DFT results

Formula & Space group & Case & Theory & Result & experiment \\
\hline
samarium nickel manganese oxide (Sm$_2$NiMnO$_6$) & #14 & at T = 300 K & r²SCAN+U & size of cubic forces relative to harmonic forces in per cent for classical thermal motion 14; percentage share of four-phonon interactions in the scattering of heat-conducting phonons 4; percentage contribution of tunneling to thermal conductivity 5 & - \\
intermetallic Au$_6$ZnGa & #65 & - & PBEsol & ρ$_{calc}$ 16.70 g/cm^3; average nearest-neighbor distance ⟨d$_{NN}$⟩ 2.754 Å & - \\
K$_2$SbO$_2$(PO$_4$) & #62 & - & r²SCAN & electron effective mass along b 0.38 mₑ; a-axis electron effective mass 1.0 mₑ; conduction-band effective mass along c 1.3 mₑ & - \\
mercury zinc iodide (HgZnI$_2$) & #67 & - & r²SCAN+rVV10 & shortest Zn–I bond length 2.62 Å; shortest Hg–I bond length 3.76 Å & - \\
YRuSiO$_6$ & #163 & double counting: following, bands: pbesol, kelvin: 600 & PBEsol+DMFT at 600 K, paramagnetic & E$_g$ (DMFT, paramagnetic) 1.3 eV; maximum single-axis long-lived local moment of the paramagnetic phase from DMFT 2.47 μB; maximum instantaneous local moment along a single axis (DMFT) 2.76 μB & - \\
NbPd2 & Immm & -1% biaxial strain in the (100) plane & HSE06 & wavenumber of the lowest-lying optical phonon at the Brillouin zone centre (negative if imaginary) 140.8 cm⁻¹ & - \\
rhombohedral Al4C3 & R-3m & Ga on Al's site, site 6c at 0 0 0.29, in the growth that favours it most & r²SCAN with HSE06 band edges & formation energy (charge 0, Fermi level at VBM) 0.85 eV; formation energy (charge -1, Fermi level at VBM) 3.50 eV & - \\
1T-MnTe$_2$ & #164 & - & HSE06+D3 & largest site-resolved magnetic moment 3.98 μB; saturation magnetisation μ_0M_s 0.51 T; FM stabilisation energy against the most favourable competing order 87 meV per magnetic atom & MnTe2 (Pa-3): ordered moment = 4.28 μB (for Mn, at 4 K) \\
manganese copper nitride (Mn$_2$Cu$_2$N) & #123 & - & HSE06 & largest single-site spin moment (m$_{max}$) 4.249 μB & - \\
francium barium fluoride (Fr$_6$BaF$_8$) & #225 & - & r²SCAN & E$_{form}$ -3.01 eV/atom & - \\
CdAlSbSe & #29 & - & r²SCAN+rVV10 & modulus of elasticity in shear 22 GPa; modulus of elasticity in tension 59 GPa & - \\
rubidium tungsten oxide (Rb$_2$WO$_4$) & #12 & - & r²SCAN's bands fitted to HSE06's (with spin-orbit coupling) & band gap used in the calculation (HSE06 with spin-orbit coupling) 6.17 eV & - \\
V$_4$SiSe$_8$ & #216 & - & r²SCAN & E$_{form}$ -0.85 eV/atom & - \\
HfRhPdIn & F-43m & - & r²SCAN & In 5s electron count per atom (filled states) 1.1; occupied In 5s band centre relative to E$_F$ -6.74 eV; In 5p electron count per atom (filled states) 2.4; occupied In 5p band centre relative to E$_F$ -3.43 eV & - \\
ScGa(BO$_3$)$_2$ & #148 & - & r²SCAN & highest lattice vibrational frequency 1399 cm⁻¹; highest zone-center longitudinal optical phonon frequency 1399 cm⁻¹; ⟨ω$_{ph}$⟩ 548 cm⁻¹; equivalent Debye temperature for the first phonon frequency moment 1052 K; widest gap in the phonon density of states 281 cm⁻¹; zero-point energy 102.0 meV per atom & - \\
intermetallic Rh$_3$PdPt$_3$ & #148 & - & r²SCAN+SOC & BH_max limit 45 kJ/m³; spin magnetisation 0.48 T & - \\